DFT results

| crystal | symmetry | case | measured | theory | result |
|---|---|---|---|---|---|
| mitrofanovite Pt3Te4 | R-3m | - | volume 23.21 Å³/atom (diffraction) | r2SCAN+rVV10 | mean atomic volume 24 Å³/atom |
| Mn4B6O13 | I-43m | double counting: following, kelvin: 600 | - | PBEsol+DMFT at 600 K | relative DMFT spectral weight of the magnetic ions at the poorer gap edge (taken as 0 for no gap or a gap set by a wide band) 0.0 %; mean persistent Mn moment (DMFT) 4.8 Bohr magnetons |
| ordered Nb0.5Ta0.5Mo | Cmmm | - | - | r2SCAN | mean atomic volume 17 Å³/atom |
| LiSn | I213 | - | - | r2SCAN with the coupling to phonons | electronic specific heat coefficient γ calculated with r2SCAN 2.14 mJ/(mol K²) |